Formula; Symmetry; Case; Functional; Remark; Result; observed
F-43m GaAs(110)/F-43m ErNiSb(110) interface; -; -; r2SCAN+rVV10 with HSE06 band edges; 4f levels left out; "valence offset (film less substrate) -0.28 eV; conduction offset (film less substrate) 0.63 eV"; -
ZnO (zinc oxide); -; Mg at the Zn position neighboring Cl at the O position; PBE0; -; binding energy (positive if they attract) (Cl_O(+1) + Mg_Zn(0) → Cl_O–Mg_Zn(+1)) -0.11 eV; -
TaRh2Cu; P4/mmm; -; r2SCAN; metallic, and in good metals electrons carry most of the heat; "electronic thermal conductivity by Wiedemann Franz at 300 K 80 W/(m K); bulk over shear modulus 2.24; longitudinal sound speed 5.48 km/s; transverse sound speed 2.90 km/s; mean sound speed 3.24 km/s; Debye temperature 400 K; minimum lattice thermal conductivity 1.1 W/(m K)"; -
rhombohedral intermetallic Ti4V2Mo; #166; -; r2SCAN; -; volume 16 Å³/atom; -
orthorhombic NbW3Se8 (niobium tungsten selenide); #44; Sb at the W position (site 1 of 2), substitution level 1/6; r2SCAN+rVV10; -; density of states within about 0.4 eV of the Fermi level 0.207 states/eV per atom; -
hexagonal intermetallic Y3IrAg2In3; #189; -; r2SCAN; -; "nearest neighbours (Ir–In) 2.80 Å; nearest neighbours (Ag–In) 2.90 Å; nearest neighbours (Y–Ir) 3.00 Å"; -
AcCoC2; Amm2; -; r2SCAN; -; "plasma frequency 1.26 eV; rms Fermi velocity 1.71 ×10⁵ m/s; resistivity times mean free path 56.6 ×10⁻¹⁶ Ω m²; lowest plasma frequency 1.21 eV; highest plasma frequency 1.31 eV; resistivity times mean free path along best axis 53.3 ×10⁻¹⁶ Ω m²"; -
triclinic C18H46Cl2N2O2Si2; #2; -; r2SCAN+rVV10 shifted to the HSE06 gap; -; "refractive index at long wavelengths 1.59; electronic permittivity 2.51; refractive index at 589 nm 1.60; birefringence at long wavelengths 0.016; birefringence at 589 nm 0.018; Abbe number 60"; -
Pt2Te3Se; C2/m; -; r2SCAN+rVV10; -; "unscreened plasma energy of free electrons 3.21 eV; least unscreened plasma energy over polarisations 3.12 eV; lowest plasmon 19.67 eV; plasmonic quality −ε1/ε2 at 633 nm 0.00; sunlight absorbed by an opaque piece 40 %; daylight through a 10 nm film 17 %"; -
Cs3GdSb2O6; P-3m1; at 600 K; r2SCAN; -; "median free path (heat carriers) 15 nm; median speed (heat carriers) 2.1 km/s; median lifetime (heat carriers) 7.8 ps"; -
rhombohedral Sr7CaRh2O12 (strontium calcium rhodium oxide); #155; -; r2SCAN; without LO-TO splitting; highest zone-center phonon frequency 572 cm-1; -
BaCu4S3; Pnma; (012) surface; r2SCAN; -; surface energy 0.5 J/m2; -
orthorhombic Y3RuO7 (yttrium ruthenium oxide); #20; -; r2SCAN; -; "electrons per atom (filled shells, Y 4d) 1.1; band centre from the valence band top (filled shells, Y 4d) -2.76 eV; electrons per atom (filled shells, Ru 4d) 5.5; band centre from the valence band top (filled shells, Ru 4d) -4.08 eV; electrons per atom (filled shells, O 2p) 4.9; band centre from the valence band top (filled shells, O 2p) -2.41 eV"; -
hexagonal WSi (tungsten silicide); #187; -; r2SCAN's bands fitted to HSE06's (with spin-orbit coupling); -; band gap of the bands used, in HSE06 with spin-orbit coupling, negative for an overlap -1.03 eV; -
Pna21 ZnGeN2(010)/F-43m ZnSe(110) interface; -; -; r2SCAN+rVV10 with HSE06 band edges; -; "valence offset (film less substrate) -0.79 eV; conduction offset (film less substrate) 0.13 eV"; -
orthorhombic AgPd3O6 (silver palladium oxide); #65; -; r2SCAN; -; "elastic constant (C11) 329 GPa; elastic constant (C12) 164 GPa; elastic constant (C13) 117 GPa; elastic constant (C22) 326 GPa; elastic constant (C23) 151 GPa; elastic constant (C33) 264 GPa"; -
La2Pd4P3; I-4m2; (001) surface, ending in 2 Pd over P; r2SCAN; -; work function 4.2 eV; -
tetragonal SrAmTiO4 (strontium americium titanium oxide); #107; -; r2SCAN+U; -; distance to the next valence band of its spin 0.00 eV; -
α-BMo; -; -; r2SCAN; -; formation energy -0.5 eV/atom; formation enthalpy = -103.9 kJ/mol (powder, 298 K)
layered CrLiO2; -; ε_[0001] = -0.8%, uniaxial; PBEsol; not the ground state; lowest optical phonon at the zone centre (negative if imaginary) 237.4 cm⁻¹; -
trigonal NaLiBe2As2 (sodium lithium beryllium arsenide); #164; -; HSE06; -; calculated band gap 2.1 eV; -
monoclinic Ca2HfP3SbZr; #6; (001) biaxial strain, ε = -1%; PBEsol; without LO-TO splitting; highest zone-center phonon frequency 325 cm-1; -
NbRh3Ga2; P4/mmm; -; r2SCAN; -; formation energy -0.7 eV/atom; -
monoclinic intermetallic LaAgAl; #12; -; r2SCAN; -; "field gradient Vzz (Al) 1.47 ×10²¹ V/m²; field gradient's asymmetry (Al) 0.74; quadrupole coupling size (Al) 5.21 MHz; highest NQR line (Al) 1.44 MHz"; -
P3221 SiO2(01-11) on I4/mmm Ca4Bi2O(001); -; -; r2SCAN+rVV10; -; shortest distance across 2.12 Å; -
triclinic HNpO6Sr2; #1; -; r2SCAN; -; "mean Bader charge (Sr) 1.65 e; mean Bader charge (Np) 2.88 e; mean Bader charge (O) -1.13 e; mean Bader charge (H) 0.61 e"; -
orthorhombic Sr2ZnO3 (strontium zinc oxide); #71; -; r2SCAN; -; "bulk over shear modulus 1.98; longitudinal sound speed 5.67 km/s; transverse sound speed 3.11 km/s; mean sound speed 3.47 km/s; Debye temperature 420 K; minimum lattice thermal conductivity 1.1 W/(m K)"; -
monoclinic Cl2Cs2I2Mn; #12; -; r2SCAN+U+rVV10; -; distance to the next valence band of its spin 0.17 eV; -
Y5Bi4As; I4/mmm; -; r2SCAN+rVV10; -; "electrons per atom (filled shells, Y 4d) 1.9; electrons per atom (filled shells, Bi 6s) 1.6; band centre from the Fermi level (filled shells, Bi 6s) -10.81 eV; electrons per atom (filled shells, Bi 6p) 3.9; band centre from the Fermi level (filled shells, Bi 6p) -2.27 eV; electrons per atom (filled shells, As 4s) 1.6"; -
tetragonal Nb6O (niobium oxide); #136; (001)-oriented surface; r2SCAN; -; work function 3.9 eV; -
NiPdO2; I4122; -; r2SCAN; -; "density of states within about 0.4 eV of the Fermi level 0.366 states/eV per atom; shear modulus (Hill average) 48.27 GPa; Young's modulus (Hill average) 133.8 GPa; highest zone-centre vibration of the computed cell 648.6 cm⁻¹; energy of mixing from PdO and NiO in the P42/mmc structure 25.62 meV/atom; Poisson's ratio (Hill average) 0.386"; -
Hf3NbC2Si2; P3m1; +1.5% uniaxial strain along [1-100]; PBEsol+DMFT; -; "largest lasting moment of a d shell in the paramagnet 0.137 μB; largest instantaneous moment of a d shell 1.698 μB; mass enhancement of the quasiparticles 1.034"; -